[DFT-PBEsol] alpha-quartz GeO₂: bulk modulus = 38 GPa; vs expt.: bulk modulus 30.5 GPa (quartz)
[r²SCAN+rVV10] InZr4S8 (space group R-3m): bulk modulus = 20 GPa
[DFT-r2SCAN] Zr2Ga3 (space group Fdd2): bulk modulus = 122 GPa
[DFT-r2SCAN] InZrMg (space group Amm2, #38): bulk modulus = 78 GPa
[r²SCAN+rVV10] HfRu₂Si (space group Fm3̄m, #225): bulk modulus = 253 GPa
[r²SCAN+U] Mo₂MgBa₃O₉ (space group C2, #5): bulk modulus = 133 GPa
[DFT-r2SCAN] W₃V₂Nb₃ (space group Immm, #71): bulk modulus = 225 GPa
[DFT-r2SCAN] BiPd₅Ca₂ (space group I4mm, #107): bulk modulus = 80 GPa
[SevenNet-l3i5+D3(BJ) (machine-learned potential)] Na₅FCl₄ (space group I4/mmm, #139): bulk modulus = 26 GPa
[DFT-r2SCAN] Ir₃Ba₄O₁₀ (space group P2₁/c, #14): bulk modulus = 111 GPa
[DFT-PBEsol] In₄P₂BiSb (space group Pmm2, #25): bulk modulus = 50 GPa
[DFT-r2SCAN] Ru₂AsP₃ (space group Pm, #6): bulk modulus = 189 GPa
[DFT-r2SCAN] Sn₆Mn₄La (space group I4̄2m, #121): bulk modulus = 46 GPa
[DFT-r2SCAN] In₂Ag₅O₆ (space group P3̄1m, #162): bulk modulus = 126 GPa
[DFT-r2SCAN] Au₂BaGe₂ (space group P4/nmm, #129): bulk modulus = 74 GPa
[DFT-PBEsol] Zn₄YCd (space group P6/mmm, #191): bulk modulus = 78 GPa
[r²SCAN+rVV10] SnZrSe₃S (space group Pmn2₁, #31): bulk modulus = 30 GPa
[DFT-r2SCAN] alpha-B₆O: bulk modulus = 237 GPa; vs expt.: bulk modulus 181 GPa
[DFT-r2SCAN] K₂TiSi₃O₉·H₂O (space group P2₁2₁2₁, #19): bulk modulus = 57 GPa
[DFT-r2SCAN] zincblende MgSe: bulk modulus = 50 GPa; vs expt.: MgSe (Fm-3m): bulk modulus 62.8 GPa (powder, energy-dispersive X-ray diffraction under pressure)
[DFT-r2SCAN] ZnLi₂Si (space group P6₃/mmc, #194): bulk modulus = 50 GPa
[DFT-r2SCAN] AuNiAs₄ (space group P2₁/c, #14): bulk modulus = 113 GPa
[r²SCAN+rVV10] orthorhombic SiAs₂: bulk modulus = 26 GPa
[DFT-r2SCAN] LaZnGe (space group P63/mmc): bulk modulus = 75 GPa
[r²SCAN+rVV10] C₁₂H₂₄N₃O₁₂Tb (space group R3, #146): bulk modulus = 20 GPa
[r²SCAN+rVV10] C7H8N2O4S (space group P-1): bulk modulus = 15 GPa
[PET-OMat-S (machine-learned potential)] Ru₂PtTi (space group P2₁/m, #11): bulk modulus = 224 GPa
[SevenNet-l3i5 (machine-learned potential)] FeAsP (space group P2/m, #10): bulk modulus = 162 GPa
[DFT-r2SCAN] CoHf₃ (space group Cmcm, #63): bulk modulus = 118 GPa
[DFT-PBEsol] PuCo2B2 (space group I4/mmm): bulk modulus = 143 GPa
[DFT-r2SCAN] BiCaO₃ (space group P2₁/c, #14): bulk modulus = 124 GPa
[DFT-PBEsol] BaCuYSe3 (space group P21/m): bulk modulus = 49 GPa